Computed values

Formula & Symmetry & System & Method & Remark & Result & lab value \\
\hline
La$_{2}$Pd$_{4}$SnSb$_{3}$ & #115 & - & r²SCAN & - & unscreened plasma energy of free electrons 3.86 eV; least unscreened plasma energy over polarisations 2.94 eV; lowest plasmon 12.30 eV; sunlight absorbed by an opaque piece 46 %; daylight through a 10 nm film 32 %; width of hyperbolic range 0.00 eV & - \\
MgAgInTe3 & Cm & on the lattice of MgAgGaTe3 & GW (G₀W₀@r2SCAN) & - & calculated smallest direct gap 1.555 eV & - \\
TlBiS$_{2}$ & #160 & - & r²SCAN & - & volume 27.6 Å³/atom & TlBiS2 (R-3m): volume = 26.59 Å³/atom (295 K, diffraction) \\
Cs2Ca3(SO4)4 & P21/c & - & r²SCAN & - & hole mass (along b) 13 m_e; hole mass (normal to the bc plane) 14 m_e & - \\
ZnGe(SO$_{4}$)$_{3}$ & #161 & - & r²SCAN & - & energy above hull 3 meV/atom; cohesive energy 4.29 eV/atom; density 3.33 g/cm³ & - \\
CoNi$_{2}$Cu & #47 & - & r²SCAN & - & field gradient Vzz (Co) 1.73 ×10²¹ V/m²; field gradient's asymmetry (Co) 0.42; quadrupole coupling size (Co) 17.6 MHz; highest NQR line (Co) 3.70 MHz; field gradient Vzz (Ni) -1.33 ×10²¹ V/m²; field gradient's asymmetry (Ni) 0.60 & - \\
CaCuSb & #194 & point defect V$_{Sb}$ & r2SCAN with HSE06 band edges & further charges may be stable & transition level above valence band (-1/-2) 0.17 eV; transition level below conduction band (-1/-2) 0.12 eV & - \\
MgHg2Cd2Te5 & I-4m2 & holes & r2SCAN + SOC & The undoped crystal's own electrons and holes change the coefficient by 10 μV/K or more up to 10¹⁸ per cm³ at 600 K and up to 10¹⁹ at 900 K, and the second set's often at heavier doping and lower temperature too. Those values, of which some even have their sign reversed, hang on the gap, and on giving electrons and holes the same relaxation time. r2SCAN usually makes a gap too narrow. HSE06 gives these bands a gap of 0.77 eV & Seebeck coefficient at 600 K (doping 1e+18 per cm³) 471 μV/K; Seebeck coefficient at 600 K (doping 1e+19 per cm³) 364 μV/K; Seebeck coefficient at 600 K (doping 1e+20 per cm³) 182 μV/K; Seebeck coefficient at 600 K (doping 1e+21 per cm³) 56 μV/K & - \\
BaMg$_{3}$Rh$_{2}$ & #191 & - & r²SCAN & - & wavelength (dip in reflectance) 620 nm; reflectance (dip in reflectance) 42 % & - \\
BiSBr & #62 & on the lattice of BiSI & PBE0@PBE & - & calculated band gap 3.39 eV & unstrained BiSBr (SbSI type, Pnma): band gap = 1.88 eV \\
Mo$_{5}$B$_{2}$P & #140 & - & r²SCAN & - & bulk modulus 291 GPa & - \\
alpha-SnO & P4/nmm & vacancy of O next to a vacancy of Sn & HSE06 & - & net spin moment (charge 0) 0 μB & - \\
NbGa$_{3}$ (101) on Sb$_{2}$TeSe$_{2}$ (0001) & - & - & r2SCAN+rVV10 & - & shortest distance across 2.54 Å & - \\
Sr$_{3}$ZnPtO$_{6}$ & #167 & point defect V$_{Pt}$ & HSE06 & - & transition level above valence band (0/-2) 0.84 eV; transition level below conduction band (0/-2) 3.55 eV; transition level above valence band (-2/-3) 1.23 eV; transition level below conduction band (-2/-3) 3.16 eV; transition level above valence band (-3/-4) 1.43 eV; transition level below conduction band (-3/-4) 2.96 eV & - \\
Li$_{2}$CrV(P$_{2}$O$_{7}$)$_{2}$ & #1 & - & r2SCAN+U shifted to the HSE06 gap & - & onset of direct absorption at 1 per μm 3.47 eV; calculated onset above band gap 0.05 eV; onset of direct absorption at 10 per μm 6.37 eV; direct absorption at 589 nm 0.00 per μm; efficiency of an ideal solar cell 0.5 μm thick by direct absorption 0.6 % & - \\
AlAs$_{0.25}$P$_{0.5}$Sb$_{0.25}$–Al$_{0.125}$Ga$_{0.875}$P$_{0.625}$Sb$_{0.375}$ heterointerface, pseudomorphic on InP(001) & - & - & HSE06 + SOC & - & hole barrier from the first layer into the second -0.487 eV; calculated first layer's gap 1.319 eV; calculated second layer's gap 0.989 eV & - \\